At the DFT (r2SCAN) level, ScZr6Fe2 in C2/m shows an energy above the convex hull of 101 meV/atom, an E_coh of 5.26 eV per atom, a total density of states (TDOS) at EF of 0.82 per eV per atom, a bare Sommerfeld coefficient of 17.46 mJ/(mol K²) and a density of 6.37 g/cm³. According to PET-MAD, harmonic, at constant volume, on a structure that the potential relaxed and DFT didn't, TiSbCO5 in C2/m has a lattice specific heat Cv at 298 K (harmonic phonons, ML potential) of 140.8 J/(mol K). According to PBEsol+DMFT, Ba2CuAuO4 in P4/mmm (-3% biaxial strain in the (100) plane, other dimensions held) has a linear specific heat coefficient γ of 19.344 mJ/(mol K²). According to DFT (r2SCAN), LaCrSi2 in Cmcm has an energy above the convex hull of 0.0 meV/atom, an E_coh of 4.79 eV per atom, a total density of states (TDOS) at EF of 0.37 per eV per atom, a bare Sommerfeld coefficient of 3.52 mJ/(mol K²) and a density of 5.19 g/cm³. According to DFT (r2SCAN), Mo2GeB in P6_3/mmc has an energy above the convex hull of 98 meV/atom, an E_coh of 5.57 eV per atom, a total density of states (TDOS) at EF of 0.43 per eV per atom, a bare Sommerfeld coefficient of 4.04 mJ/(mol K²) and a density of 8.44 g/cm³. At the DFT (r2SCAN) level, Zn3Ga7 in C2/m shows an energy above the convex hull of 124 meV/atom, an E_coh of 2.30 eV per atom, a total density of states (TDOS) at EF of 0.33 per eV per atom, a bare Sommerfeld coefficient of 7.8 mJ/(mol K²) and a density of 6.81 g/cm³. At the DFT (r2SCAN) level, amorphous Fe64Ta20Si16 (at.%) (remark: a learned potential made the glass; some cells are partly ordered) shows a phonon entropy at 300 K of 3.58 k_B per atom and a ZPE of 38.0 meV/atom. At the r²SCAN+U, harmonic, at constant volume level, tetragonal spinel cupric chromite (CuCr2O4) shows a harmonic isochoric heat capacity at 298 K from r2SCAN with a Hubbard U correction of 128.1 J/(mol K). When it is measured, the heat capacity is 148.08 J/(mol K) (298 K). At the PET-MAD, harmonic, on a structure that the potential relaxed and DFT didn't level, YScF6 in P21/m shows a MLIP ratio of the top to the bottom of the first phonon gap (1 if gapless) of 1, a zero-point vibrational energy (ZPVE) from a machine-learning interatomic potential of 53.1 meV/atom and a MLIP vibrational entropy S_vib at 298 K of 176.0 J/(mol K). According to DFT (r2SCAN), Ti4RuIr3 in Fmmm has an energy above the convex hull of 46 meV/atom, an E_coh of 6.68 eV per atom, a total density of states (TDOS) at EF of 0.85 per eV per atom, a bare Sommerfeld coefficient of 16.08 mJ/(mol K²), a density of 12.21 g/cm³ and an energy of formation including the spin-orbit interaction of -0.879 eV per atom. At the PBEsol+DMFT at 600 K with a fixed double counting level, KAu4Sn6 in Fddd shows a relative DMFT spectral weight of the magnetic ions at the poorer gap edge (taken as 0 for no gap or a gap set by a wide band) of 0.00 % and an electronic heat capacity coefficient by DMFT of 9.0 mJ/(mol K²). At the r²SCAN+rVV10 level, amorphous Zr0.56Hf0.37La0.07O1.09N0.59 (remark: a learned potential made the glass) shows a phonon entropy at 300 K of 2.43 k_B per atom and a ZPE of 66.8 meV/atom. At the r²SCAN+U level, In2CrF6 in P-1 shows an entropy of lattice vibrations at 50 K of 26.1 J/(mol K), an entropy of lattice vibrations at 100 K of 78.3 J/(mol K), an entropy of lattice vibrations at 200 K of 176.4 J/(mol K), an entropy of lattice vibrations at 298 K of 250.2 J/(mol K), an entropy of lattice vibrations at 600 K of 396.0 J/(mol K) and an entropy of lattice vibrations at 1000 K of 508.5 J/(mol K). According to r²SCAN+rVV10, SbSe2 in C2/m has an isochoric heat capacity CV at T = 50 K of 34.2 J/(mol K), an isochoric heat capacity CV at T = 100 K of 57.0 J/(mol K), an isochoric heat capacity CV at T = 200 K of 69.3 J/(mol K), an isochoric heat capacity CV at T = 298 K of 72.3 J/(mol K), an isochoric heat capacity CV at T = 600 K of 74.1 J/(mol K) and an isochoric heat capacity CV at T = 1000 K of 74.7 J/(mol K). According to DFT (r2SCAN), NbCoNi in Cmcm has an energy above the convex hull of 58 meV/atom, an E_coh of 5.39 eV per atom, a total density of states (TDOS) at EF of 0.49 per eV per atom, a bare Sommerfeld coefficient of 3.45 mJ/(mol K²) and a density of 8.94 g/cm³. According to DFT (r2SCAN), Y2AlSe in Cmcm has an energy above the convex hull of 0.0 meV/atom, an E_coh of 4.89 eV per atom, a total density of states (TDOS) at EF of 0.42 per eV per atom, a bare Sommerfeld coefficient of 3.96 mJ/(mol K²) and a density of 4.78 g/cm³. According to PBEsol+DMFT, HfTiO in P2/m (1/1 SL) has a linear specific heat coefficient γ of 2.511 mJ/(mol K²). According to r²SCAN+U, Ce6PuO12 in R-3 has a total density of states (TDOS) at EF of 1.36 per eV per atom, a bare Sommerfeld coefficient of 61.0 mJ/(mol K²), a density of 7.14 g/cm³ and a density of states at the Fermi level with spin-orbit coupling of 1.36 per eV per atom. According to DFT (r2SCAN), Sr3Pd7Ag2 in R-3m has an energy above the convex hull of 0.0 meV/atom, an E_coh of 3.86 eV per atom, a total density of states (TDOS) at EF of 0.35 per eV per atom, a bare Sommerfeld coefficient of 9.8 mJ/(mol K²) and a density of 8.51 g/cm³. According to r²SCAN+rVV10, harmonic, at constant volume, Sc4SiTe3 in P2/c has a lattice specific heat at 298 K in the harmonic approximation (r2SCAN) of 187.2 J/(mol K). According to PBEsol+DMFT, W2Co3PtNi2 in Pmm2 has a linear specific heat coefficient γ of 18.424 mJ/(mol K²). According to DFT (r2SCAN), Ti5WMn4 in P4/mmm has an energy above the convex hull of 39 meV/atom, an E_coh of 4.50 eV per atom, a total density of states (TDOS) at EF of 1.17 per eV per atom, a bare Sommerfeld coefficient of 27.6 mJ/(mol K²), a density of 7.06 g/cm³ and an energy of formation including the spin-orbit interaction of -0.068 eV per atom. According to DFT (r2SCAN), LiRhS4 in P21/c has an entropy of lattice vibrations at 50 K of 5.4 J/(mol K), an entropy of lattice vibrations at 100 K of 27.6 J/(mol K), an entropy of lattice vibrations at 200 K of 84.0 J/(mol K), an entropy of lattice vibrations at 298 K of 131.4 J/(mol K), an entropy of lattice vibrations at 600 K of 226.8 J/(mol K) and an entropy of lattice vibrations at 1000 K of 301.2 J/(mol K). At the DFT (r2SCAN) level, TaCoRu in P63/mmc shows an energy above the convex hull of 55 meV/atom, an E_coh of 6.56 eV per atom, a total density of states (TDOS) at EF of 0.61 per eV per atom, a bare Sommerfeld coefficient of 4.32 mJ/(mol K²), a density of 13.87 g/cm³ and an energy of formation including the spin-orbit interaction of -0.239 eV per atom. According to DFT (r2SCAN), NbFe4Au in F-43m has an energy above the convex hull of 35 meV/atom, an E_coh of 4.78 eV per atom, a total density of states (TDOS) at EF of 0.95 per eV per atom, a bare Sommerfeld coefficient of 13.38 mJ/(mol K²), a density of 10.51 g/cm³ and an energy of formation including the spin-orbit interaction of -0.039 eV per atom. At the PET-OMAD-S (machine-learned potential) level, monoclinic magnesium wolframate (MgWO4) shows a softest optical mode frequency at q = 0 (negative if unstable) of 96.95 cm^-1, an average linear CTE at 300 K of 7.314 ×10⁻⁶ K⁻¹, a Grüneisen coefficient at a temperature of 300 K of 1.108, a heat capacity at constant pressure (300 K) of 110.28 J/(mol K) and an entropy (298.15 K) of 103.68 J/(mol K). In the lab, it shows a linear thermal expansion coefficient of 8.26 10⁻⁶/K (along b, 303 to 873 K, high-temperature powder XRD), a heat capacity of 26.14 cal/(mol K) (298 K) and a standard entropy of 101.17 J/(mol K) (monoclinic, 298.15 K). According to DFT (r2SCAN), Hf2TiN2 in C2/m has an energy above the convex hull of 28 meV/atom, an E_coh of 7.01 eV per atom, a total density of states (TDOS) at EF of 0.37 per eV per atom, a bare Sommerfeld coefficient of 4.40 mJ/(mol K²), a density of 11.04 g/cm³ and an energy of formation including the spin-orbit interaction of -1.611 eV per atom. According to DFT (r2SCAN), AlB2-type CrB2 in P6/mmm has an isochoric heat capacity CV at T = 50 K of 1.8 J/(mol K), an isochoric heat capacity CV at T = 100 K of 12.0 J/(mol K), an isochoric heat capacity CV at T = 200 K of 32.1 J/(mol K), an isochoric heat capacity CV at T = 298 K of 46.2 J/(mol K), an isochoric heat capacity CV at T = 600 K of 64.5 J/(mol K) and an isochoric heat capacity CV at T = 1000 K of 70.8 J/(mol K). As measured, it has a heat capacity of 12.24 cal/(mol K) (293 K). According to PBEsol+DMFT, Co3Pd in P-6m2 (at the lattice parameters of Co3Ni) has a linear specific heat coefficient γ of 52.64 mJ/(mol K²). According to DFT (r2SCAN), TiPd5Ag2 in I4/mmm has an energy above the convex hull of 7 meV/atom, an E_coh of 4.24 eV per atom, a total density of states (TDOS) at EF of 0.39 per eV per atom, a bare Sommerfeld coefficient of 7.36 mJ/(mol K²) and a density of 10.71 g/cm³. According to r²SCAN+rVV10, NiCoS4 in P2/m has an energy above the convex hull of 97 meV/atom, an E_coh of 4.09 eV per atom, a total density of states (TDOS) at EF of 0.26 per eV per atom, a bare Sommerfeld coefficient of 3.72 mJ/(mol K²) and a density of 4.51 g/cm³. At the r²SCAN, harmonic level, Ba6SrYb2Al6O18 in R-3m shows a band-edge frequency ratio f_upper/f_lower of the first phononic bandgap calculated with r2SCAN (1 if no gap exists) of 1.03, a zero-point energy (ZPE) calculated with r2SCAN of 61.9 meV/atom and a vibrational contribution to the entropy at 298 K using the r²SCAN functional of 785 J/(mol K).